When monoclinic NiCo2Se4 [C2/m] is calculated with DFT-r2SCAN, the a-axis lattice constant is 12.12 Å, the b is 3.536 Å, the c is 6.112 Å, the density is 7.139 g cm⁻³, the nearest-neighbor distance averaged over all atoms is 2.378 Å and the β (conventional cell) is 119.0 °.
We ran DFT-r2SCAN on BaMgAu [P-62m] and found that its a-axis lattice constant is 8.321 Å, its c is 4.441 Å, its density is 6.708 g cm⁻³, its nearest-neighbor distance averaged over all atoms is 3.132 Å and its shortest interatomic contact is 2.873 Å.
We ran rVV10 on substitutional bromine on the selenium site (Br_Se) (site 2 of 3) in HfSnSSe3 [P1] (1 in 18) and found that its a-axis lattice constant is 6.638 Å, its b is 7.295 Å, its c is 7.215 Å, its avg. dopant–NN distance (3 neighbors) is 2.988 Å and its per-atom volume change ΔV/V0 is 0.688 %.
We ran DFT-HSE06 on α-PbO2-type SnO2 [Pbcn] and found that its a-axis lattice constant is 4.723 Å, its b is 5.736 Å and its c is 5.225 Å. Measurements on it find a = 4.714, b = 5.727, c = 5.214 Å (powder, X-ray diffraction, on the paper's own axes).
We ran DFT-r2SCAN on substitutional gallium on the aluminum site (Ga_Al) (site 3 of 4) in ordered Sc0.5Al0.5N [Pm] (1 in 8) and found that its a-axis lattice constant is 5.804 Å, its b is 3.323 Å, its c is 10.23 Å, its avg. dopant–NN distance (4 neighbors) is 1.972 Å and its per-atom volume change ΔV/V0 is 0.718 %.
When TiRu6Si5 [Cmmm] is calculated with DFT-r2SCAN, the a-axis lattice constant is 4.146 Å, the b is 12.47 Å, the c is 5.867 Å, the density is 8.704 g cm⁻³ and the nearest-neighbor distance averaged over all atoms is 2.517 Å.
We ran r²SCAN+D3 on BaV6O11 [P6_3/mmc] and found that its a-axis lattice constant is 5.787 Å and its c is 13.172 Å.
We ran DFT-r2SCAN on Cd substituting for Al in CuAlSTe [I212121] (1 in 8) and found that its a-axis lattice constant is 5.665 Å, its b is 5.672 Å, its c is 11.41 Å, its avg. dopant–NN distance (4 neighbors) is 2.650 Å and its per-atom volume change ΔV/V0 is 1.301 %.
We ran DFT-r2SCAN on RuZr [R-3m] and found that its a-axis lattice constant is 4.610 Å, its c is 5.652 Å, its density is 9.209 g cm⁻³, its nearest-neighbor distance averaged over all atoms is 2.823 Å and its mean separation ⟨d⟩ between zirconium and its 8 closest neighbors is 2.824 Å.
When Co6Zn3Si2Ge [Cmmm] (+2% biaxial strain in the (001) plane) is calculated with DFT-r2SCAN, the a-axis lattice constant is 3.990 Å, the b is 11.99 Å, the c is 5.607 Å, the density is 8.399 g cm⁻³, the nearest-neighbor distance averaged over all atoms is 2.387 Å and the d_min(Co–first shell) is 2.338 Å.
We ran DFT-r2SCAN on substitutional bismuth on the mercury site (Bi_Hg) in Mg3Cd2HgTe6 [P3m1] (1 in 4) and found that its a-axis lattice constant is 4.631 Å, its c is 22.67 Å, its avg. dopant–NN distance (4 neighbors) is 3.081 Å and its per-atom volume change ΔV/V0 is 1.557 %.
When Te2SeSO8 [Cm] (-0.5% uniaxial strain along [010]) is calculated with DFT-r2SCAN, the a-axis lattice constant is 13.03 Å, the b is 6.627 Å, the c is 4.441 Å, the density is 4.503 g cm⁻³, the nearest-neighbor distance averaged over all atoms is 1.718 Å and the d_min(O–first shell) is 1.513 Å.
We ran DFT-HSE06 on ordered Mg0.2Cd0.8S0.6Te0.4 [R3m] and found that its a-axis lattice constant is 4.329 Å, its c is 53.32 Å, its density is 4.751 g cm⁻³, its nearest-neighbor distance averaged over all atoms is 2.613 Å, its d_min(S–first shell) is 2.539 Å and its longest S–neighbour distance in the first coordination sphere is 2.610 Å.
We ran DFT-r2SCAN on SrIr2Si2 [I4/mmm] and found that its a-axis lattice constant is 4.129 Å, its c is 10.47 Å, its density is 9.829 g cm⁻³, its nearest-neighbor distance averaged over all atoms is 2.565 Å and its shortest interatomic contact is 2.396 Å.
We ran DFT-HSE06 on Li6YLuAs4 [C2/m] (+1% biaxial strain in the (100) plane) and found that its a-axis lattice constant is 15.28 Å, its b is 4.239 Å, its c is 7.341 Å, its density is 4.820 g cm⁻³, its nearest-neighbor distance averaged over all atoms is 2.622 Å and its d_min(As–first shell) is 2.529 Å.
When substitutional titanium on the zirconium site (Ti_Zr) in Zr2Ir3PtSi4 [C222] (1 in 6) is calculated with DFT-r2SCAN, the a-axis lattice constant is 5.574 Å, the b is 5.575 Å, the c is 10.10 Å, the avg. dopant–NN distance (16 neighbors) is 3.103 Å and the per-atom volume change ΔV/V0 is -0.561 %.
When Zr3Ge4 [Cmcm] is calculated with DFT-r2SCAN, the a-axis lattice constant is 3.774 Å, the b is 10.06 Å, the c is 13.86 Å, the density is 7.120 g cm⁻³, the nearest-neighbor distance averaged over all atoms is 2.704 Å and the d_min(Ge–first shell) is 2.628 Å.
When Ir (-2.25% uniaxial strain along [111]) is calculated with DFT-r2SCAN, the a-axis lattice constant is 3.830 Å, the density is 22.73 g cm⁻³, the nearest-neighbor distance averaged over all atoms is 2.683 Å, the d_min(Ir–first shell) is 2.683 Å, the longest Ir–neighbour distance in the first coordination sphere is 2.733 Å and the average transverse strain is 0.525 %. Measurements on unstrained Ir (cubic, Fm-3m) find a density of 22.5 g/cm³. Measurements on unstrained Ir (fcc, Fm-3m) find a = 3.83 Å (298 K).
When HfTi2GeO8 [Cm] is calculated with DFT-HSE06, the a-axis lattice constant is 12.27 Å, the b is 3.769 Å and the c is 6.584 Å.
When pyrochlore Sn2Ta2O7 is calculated with rVV10, the a-axis lattice constant is 10.761 Å. When Sn2Ta2O7 (Fd-3m) is measured, a = 10.475 Å (pyrochlore, powder).
When Pt4Al [I4/m] is calculated with DFT-r2SCAN, the a-axis lattice constant is 6.142 Å, the c is 3.976 Å, the density is 17.87 g cm⁻³, the nearest-neighbor distance averaged over all atoms is 2.718 Å and the mean separation ⟨d⟩ between platinum and its 12 closest neighbors is 2.770 Å.
When Si5C3Ge2 [I-4m2] (+1.6% biaxial strain in the (001) plane) is calculated with DFT-PBEsol, the a-axis lattice constant is 3.385 Å, the c is 24.47 Å, the density is 3.811 g cm⁻³, the nearest-neighbor distance averaged over all atoms is 2.058 Å, the d_min(C–first shell) is 1.957 Å and the longest C–neighbour distance in the first coordination sphere is 1.966 Å.
We ran DFT-r2SCAN on Sr5Sn3 [Fmmm] and found that its a-axis lattice constant is 12.15 Å, its b is 12.15 Å and its c is 16.47 Å.
When a Bi-for-Ir substitution in rhombohedral Ca4IrO6 [R-3c, No. 167] (site fraction 1/4) is calculated with DFT-r2SCAN, the a-axis lattice constant is 9.401 Å, the c is 11.23 Å, the avg. dopant–NN distance (6 neighbors) is 2.095 Å and the per-atom volume change ΔV/V0 is 2.566 %.
We ran vdW-DF3-opt2 on marcasite-type OsP2 [Pnnm] and found that its a-axis lattice constant is 5.118 Å, its b is 5.922 Å and its c is 2.937 Å. Measurements on it find a = 5.084, b = 5.874, c = 2.904 Å (120 K, diffraction, on the paper's own axes).
When GaAl2P2As [I-4m2] (+3% uniaxial strain along [110]) is calculated with DFT-r2SCAN, the a-axis lattice constant is 3.955 Å, the c is 16.44 Å, the density is 3.368 g cm⁻³, the nearest-neighbor distance averaged over all atoms is 2.395 Å, the d_min(P–first shell) is 2.384 Å and the longest P–neighbour distance in the first coordination sphere is 2.391 Å.
We ran DFT-r2SCAN on substitutional arsenic on the silicon site (As_Si) (site 1 of 3) in ZrTi2Pt3Si3 [P3m1] (1 in 12) and found that its a-axis lattice constant is 4.211 Å, its c is 10.35 Å, its avg. dopant–NN distance (4 neighbors) is 2.608 Å and its per-atom volume change ΔV/V0 is 0.500 %.
We ran r²SCAN+D3(BJ) on PdNb2Se6 [C2/m] and found that its a-axis lattice constant is 12.52 Å, its b is 3.382 Å and its c is 10.45 Å.
We ran DFT-PBEsol on PtAl6Ge2 [P-62m] and found that its a-axis lattice constant is 6.653 Å, its c is 3.929 Å, its density is 5.538 g cm⁻³ and its nearest-neighbor distance averaged over all atoms is 2.559 Å.
We ran DFT-r2SCAN on Bi substituting for Mg (site 2 of 2) in Mg2Zn3SSe4 [R3m] (1 in 8) and found that its a-axis lattice constant is 4.035 Å, its c is 50.76 Å, its avg. dopant–NN distance (4 neighbors) is 2.873 Å and its per-atom volume change ΔV/V0 is 1.865 %.
We ran DFT-HSE06 on Pb3CdS2Se2 [R3m] and found that its a-axis lattice constant is 4.202 Å, its c is 41.19 Å, its density is 7.561 g cm⁻³, its nearest-neighbor distance averaged over all atoms is 2.938 Å, its d_min(Pb–first shell) is 2.966 Å and its longest Pb–neighbour distance in the first coordination sphere is 3.059 Å.
We ran DFT-r2SCAN on Ti2NbAl5 [I4/mmm] and found that its a-axis lattice constant is 3.929 Å, its c is 16.42 Å, its density is 4.239 g cm⁻³, its nearest-neighbor distance averaged over all atoms is 2.761 Å, its d_min(Al–first shell) is 2.755 Å and its longest Al–neighbour distance in the first coordination sphere is 2.881 Å.